DFT results

| crystal | space group | functional | cell volume per atom [Å3/atom] | measured |
|---|---|---|---|---|
| α-MoB2 | P6/mmm | DFT (PBE) | 8.8 | volume = 8.27 Å³/atom (diffraction) |
| AgF<sub>3</sub>Mn | R3m | r2SCAN+U | 14.3 | - |